Calculated properties

With MACE-MPA-0 (machine-learned potential), we obtain for cubic antiperovskite Ca3GeO (Pm-3m, No. 221) an atomic volume of 21.9 Å3/atom. Measurements on Ca3GeO (Pm-3m) find a volume of 21.14 Å³/atom (diffraction).
Calculations on Cu2SiO3 (Cmc2_1, No. 36) with r2SCAN meta-GGA yield an atomic volume of 13.4 Å3/atom.
With r²SCAN+rVV10, we obtain for Cu3SiTe4 (I-42m, No. 121) an atomic volume of 25.2 Å3/atom.
Calculations on Sc9Al3N2 (P-3m1, No. 164) (+3% biaxial strain in the (0001) plane) with r2SCAN meta-GGA yield an atomic volume of 19.5 Å3/atom.
Calculations on MnCoFePt5Pd2Ni2 (Pm, No. 6) with MACE-MPA-0 (machine-learned potential) yield an atomic volume of 14.2 Å3/atom.
With GFN1-xTB (tight binding), we obtain for WSeS (Imm2, No. 44) (remark: doubtful: it relaxed to a cell whose proportions differ from the given one's by over 8%) an atomic volume of 17.9 Å3/atom.
With HSE06 hybrid DFT, we obtain for Zr2Ti2Ru3N7 (R3m, No. 160) an atomic volume of 10.1 Å3/atom.
With DFT-LDA, we obtain for CsCl-type InTe (at 1.5 GPa) an atomic volume of 25.9 Å3/atom. As measured, InTe (Fm-3m) at ambient pressure has a volume of 29.22 Å³/atom (diffraction).
Calculations on Bi2S3 (R-3c, No. 167) with r²SCAN+D4 yield an atomic volume of 27.5 Å3/atom. When Bi2S3 (Pnma) is measured, the volume is 24.91 Å³/atom (diffraction).
With r2SCAN meta-GGA, we obtain for Ba2IrCu (Amm2, No. 38) an atomic volume of 29.7 Å3/atom.
With PBEsol+D3, we obtain for CsKPbF6 (P3m1, No. 156) (-1% biaxial strain in the (0001) plane) an atomic volume of 17.6 Å3/atom.
Calculations on Cd4SeS3 (P-43m) with Stillinger-Weber (force field) yield an atomic volume of 25.5 Å3/atom.
Calculations on LiAl5S8 (F-43m) with r2SCAN meta-GGA yield an atomic volume of 17.9 Å3/atom.
With r²SCAN+rVV10, we obtain for Lu2PtO2 (P-3m1, No. 164) an atomic volume of 15.7 Å3/atom.
With r2SCAN meta-GGA, we obtain for Mg5AgZn4 (P4/mmm, No. 123) an atomic volume of 17.5 Å3/atom.
Calculations on Cr5NiS8 (P2/m, No. 10) with r2SCAN meta-GGA yield an atomic volume of 16.8 Å3/atom.